Simulation summary

Calculations on BaBeO$_{2}$ (space group Cmce) with DFT (r2SCAN) yield a volume per atom of 13 Å³/atom.
With r2SCAN, of the electrons alone, at long wavelengths, we obtain for ordered Hf$_{0.5}$Ti$_{0.5}$O$_{2}$ (space group I-4m2) an index of refraction of 2.223 and a birefringence Δn of 0.122. When Hf0.5Ti0.5O2 (orthorhombic, Pbcn) is measured, the refractive index is 2.2 (film, at 550 nm, annealed, XPS Hf:Ti 0.38:0.62).
Calculations on Na$_{2}$ZnPb (space group Cmcm) with r2SCAN+rVV10 yield a net magnetic moment μ of 0.0 Bohr magnetons per atom.
Calculations on an atomically thin sheet of InScTe$_{3}$ with HSEsol yield a calculated direct band gap of 1.700 eV.
Calculations on BiScInN$_{3}$ (space group I4mm) with PET-MAD-S 1.6 (machine-learned potential) yield an enthalpy of formation of -0.3 eV per atom.
Calculations on Tl$_{2}$GaTa$_{3}$O$_{10}$ (space group P1) with DFT (r2SCAN) yield a ρ of 8.05 g cm⁻³, an E$_{compound}$ − E$_{competing}$ phases of 54 meV/atom and a cohesive energy of 6.21 eV per atom.
With r2SCAN+U, we obtain for Fr5Co2O7 (space group Cmm2) a volume per atom of 28 Å³/atom.
Calculations on ErTaO$_{4}$ (space group I4$_{1}$/amd) with DFT (r2SCAN) yield an enthalpy of formation of -3.4 eV per atom.
With DFT (r2SCAN), we obtain for Ni$_{3}$Be$_{3}$As$_{2}$ (space group R-3m) a calculated band gap of 0.0 eV.
With PBE+D3, we obtain for ordered In$_{0.5}$Ga$_{0.5}$N (space group R-3m) (-1% biaxial strain in the (0001) plane) a volume per atom of 11 Å³/atom.
Calculations on LiCo$_{2}$Sb$_{6}$ (space group R-3) with DFT (r2SCAN) yield a volume per atom of 21 Å³/atom.
Calculations on Li2CuO2 (space group Immm) with DFT (r2SCAN) yield a ρ of 3.73 g cm⁻³. Experimentally, Li2CuO2 (Immm) has a density of 3.68 g/cm³ (single crystal, X-ray diffraction).
With r2SCAN+rVV10, we obtain for Sn(NH$_{3}$)$_{2}$Br$_{2}$ (space group Imm2) a ρ of 3.16 g cm⁻³, an E$_{compound}$ − E$_{competing}$ phases of 20 meV/atom and a cohesive energy of 3.27 eV per atom.
With DFT (PBEsol), we obtain for InP (-2% biaxial strain in the (110) plane) a VRH shear modulus G of 31.79 GPa, an aggregate Young's modulus Y (VRH) of 83.45 GPa, a total energy per atom referenced to zero strain of 8.214 meV/atom, a half-trace of the in-plane stress tensor (compression negative) of -2.600 GPa and a Poisson's ratio from the Hill-averaged bulk and shear moduli of 0.312. Measurements on unstrained InP (F-43m) find a shear modulus of 33 GPa, a Young's modulus of 86 GPa and a Poisson's ratio of 0.292 (isotropic average of measured elastic constants).
With DFT (r2SCAN), we obtain for MgAuGe (space group Imm2) (no spin) a ρ of 8.82 g cm⁻³, a cohesive energy of 3.29 eV per atom and a DOS(E$_{F}$) of 0.204 per eV per atom.
With PET-OMAD-S (machine-learned potential), we obtain for ordered Sc$_{0.5}$Al$_{0.5}$N (space group P-4m2) (+2% biaxial strain in the (001) plane) a total energy per atom referenced to zero strain of 5.190 meV/atom and a half-trace of the in-plane stress tensor (compression negative) of 3.306 GPa.
Calculations on the (010) surface of TiTaAl$_{4}$ (space group Amm2) (5.8 Å film) with DFT (PBEsol) yield a work function φ of 4.4 eV.
With diffusion Monte Carlo on cohesion (with LDA's fixed nodes, against r2SCAN), we obtain for zircon-type ZrSiO$_{4}$ a diffusion Monte Carlo correction to the cohesive energy of 0.08 eV per atom.
With PET-MAD-S 1.6 (machine-learned potential), we obtain for CaBe$_{2}$P$_{2}$ (space group P-3m1) a volume per atom of 16 Å³/atom.
Calculations on Sr$_{2}$PbSnO$_{6}$ (space group Fm-3m) (on the lattice of Sr2TiSnO6) with DFT (r2SCAN) yield a calculated direct band gap of 1.758 eV.
Calculations on K$_{2}$PdBr$_{3}$F (space group Amm2) with r2SCAN+rVV10 yield a ρ of 3.89 g cm⁻³, an E$_{compound}$ − E$_{competing}$ phases of 14 meV/atom and a cohesive energy of 3.24 eV per atom.
Calculations on Sb2As2Se5I2 (space group C2) with r2SCAN+rVV10, at 0 K, by one route yield a spontaneous electric polarisation (P$_{s}$) of 53.6 μC/cm².
Calculations on the (11-20) surface of ScGaAlN3 (space group P3m1) (9.7 Å film) with DFT (r2SCAN) yield a conduction band minimum below the vacuum level of 2.4 eV.
Calculations on Tl$_{2}$Cd$_{3}$Se$_{4}$ (space group P4$_{2}$/nnm) with r2SCAN+rVV10 yield a ρ of 6.97 g cm⁻³, an E$_{compound}$ − E$_{competing}$ phases of 89 meV/atom and a cohesive energy of 2.70 eV per atom.